Calculations on SrZrIr₂Al (space group I4̄m2, #119) with DFT-r2SCAN yield a states at the Fermi level of 0.48 per eV per atom.
With WC, we obtain for Sb_As in γ-SrRh₂As₂ (substituted fraction x = 1/10) a density of states within about 0.4 eV of the Fermi level of 0.713 states/eV per atom.
With DFT-r2SCAN, we obtain for Cs₂AgF₈ (space group C2/m, #12) a magnetic moment of 0.09 μB per atom.
Calculations on Na2La4Ta2S11O (space group P1) with DFT-r2SCAN yield a calculated smallest direct gap of 1.823 eV.
Calculations on Rb₃Cr₂Cl₇ (space group I4/mmm, #139) with r2SCAN+U+rVV10 yield a states at the Fermi level of 0.15 per eV per atom.
Calculations on amorphous Si73Ba17Ge10 oxide with r2SCAN+rVV10 (remark: a learned potential made the glass) yield a Cahill-Pohl minimum thermal conductivity at 300 K of 0.81 W/(m K), a Cahill-Pohl minimum thermal conductivity at high temperature of 0.88 W/(m K), a longitudinal speed of sound of 4.47 km/s and a transverse speed of sound of 2.65 km/s.
With DFT-r2SCAN, we obtain for the C_Si–Oᵢ center in low quartz (SiO₂) (remark: C_Si–O_i(-2) is lower with its parts further apart) a binding energy (positive if they attract) (C_Si(0) + O_i(-2) → C_Si–O_i(-2)) of 0.30 eV.
With r2SCAN+rVV10, we obtain for B₂TeO₅ (space group C2/c, #15) an exfoliation energy of 16.2 meV/Å², an exfoliation energy of 46 meV/atom and a layer ionisation energy of 7.73 eV.
With PET-OMAD-S (machine-learned potential), we obtain for TiNbAl₂ (space group P4/mmm, #123) a bulk modulus of 118 GPa.
Calculations on Ti₂Rh₃ (space group I4/mmm, #139) with DFT-HSE06 (remark: doubtful: it includes the strain energy of another functional's geometry) yield a formation energy of -0.92 eV per atom.
With DFT-r2SCAN, we obtain for Mg₂Pd₄Cu₂B (space group I4/mmm, #139) a field gradient Vzz (B) of 0.45 ×10²¹ V/m², a field gradient's asymmetry (B) of 0.00, a quadrupole coupling size (B) of 0.438 MHz and a highest NQR line (B) of 0.219 MHz.
With GW (G0W0 from r2SCAN), we obtain for CuMoO4-III (space group P-1) a quasiparticle weight at valence top of 0.66 and a quasiparticle weight at conduction bottom of 0.66.
With PBE0, we obtain for SrRuZnH6 (space group R3m) (on the lattice of SrRuCdH6) a lowest optical phonon at the zone centre (negative if imaginary) of -62.90 cm⁻¹.
With SevenNet-l3i5 (machine-learned potential), we obtain for SbAsO₄ (space group I4₁/a, #88) a volume of 12.6 Å³ per atom. Experimentally, SbAsO4 (P21/m) has a volume of 14.65 Å³/atom (diffraction).
With r2SCAN+rVV10, we obtain for a (221) slab of ordered In₀.₇₅Ga₀.₂₅Bi (space group P4̄3m, #215) a surface energy of 0.45 J/m².
With DFT-r2SCAN, we obtain for Y₈C₃OSe₄ (space group R3̄m, #166) an interband ε2 (3 eV) of 4.4 and an interband ε2 (5 eV) of 6.9.
Calculations on CuFe2Ti3(PO4)6 (space group P1) with r2SCAN+U yield a magnetic moment of 0.19 μB per atom.
With rVV10, we obtain for MoBr₆ (space group R3̄, #148) a lowest optical phonon at the zone centre (negative if imaginary) of 49.72 cm⁻¹.
With DFT-PBEsol, we obtain for CsPbO₆I (space group P312, #149) (5 GPa) (remark: without LO-TO splitting) a highest zone-center phonon of 674 cm⁻¹.
Calculations on GaS (space group R3̄m, #166) (4 GPa) with r2SCAN+D3(BJ) yield a calculated band gap of 1.58 eV. Experimentally, GaS (3-layer polytype, R-3m) has a band gap of 2.55 eV (film, room-temperature photoluminescence).
With r2SCAN+U, we obtain for CsNiInF₆ (space group Imma, #74) a volume of 17.0 Å³ per atom.
Calculations on α-P3N5 (space group C2/c) with DFT-r2SCAN yield an elastic constant (C11) of 312 GPa, an elastic constant (C12) of 106 GPa, an elastic constant (C13) of 88.7 GPa, an elastic constant (C22) of 214 GPa, an elastic constant (C23) of 126 GPa and an elastic constant (C33) of 238 GPa.
Calculations on Ti₇Cu₃Al₄ (space group P4mm, #99) with MACE-MPA-0 (machine-learned potential) yield an elastic constant C44 of 93.25 GPa and a Poisson's ratio (Hill average) of 0.309.
With DFT-r2SCAN, we obtain for CsKSb₂O₄ (space group C2, #5) a highest zone-centre vibration of the computed cell of 622.5 cm⁻¹ and an energy of mixing from CsSbO2 and KSbO2 in the C2/c structure of 21.21 meV/atom.
Calculations on Sc2MgHfAs4 (space group P2/m) with DFT-r2SCAN yield a mean interband ε2 from 800 to 2500 nm of 9.8.
Calculations on RbNbBr₆ (space group F4̄3m, #216) with r2SCAN+rVV10 yield an energy above hull of 30 meV/atom, a cohesive energy of 3.32 eV/atom and a density of 3.87 g/cm³.
Calculations on Pb₂Mn₂CrO₉ (space group P1̄, #2) with r2SCAN+U yield a formation energy of -1.73 eV per atom.
With DFT-r2SCAN, we obtain for Pb₄Cd₂Se₅Te (space group P3̄m1, #164) a lowest optical phonon at the zone centre (negative if imaginary) of 26.35 cm⁻¹.
Calculations on FeAlO4 (space group I41md) with r2SCAN+U yield a magnetic moment of 0.00 μB per atom.
With DFT-r2SCAN, we obtain for Ni3Zn2Ga2 (space group R-3m) a mean Bader charge (Ni) of -0.38 e, a mean Bader charge (Zn) of 0.26 e and a mean Bader charge (Ga) of 0.31 e.
Calculations on Na₄Mn₃TiSe₈ (space group R3̄m, #166) with DFT-HSE06 yield a calculated gap of one spin of 1.83 eV.
Calculations on Ni₃Pd₂Pt₆ (space group P1̄, #2) with DFT-r2SCAN yield a site moments (Pd) of 0.31 μB.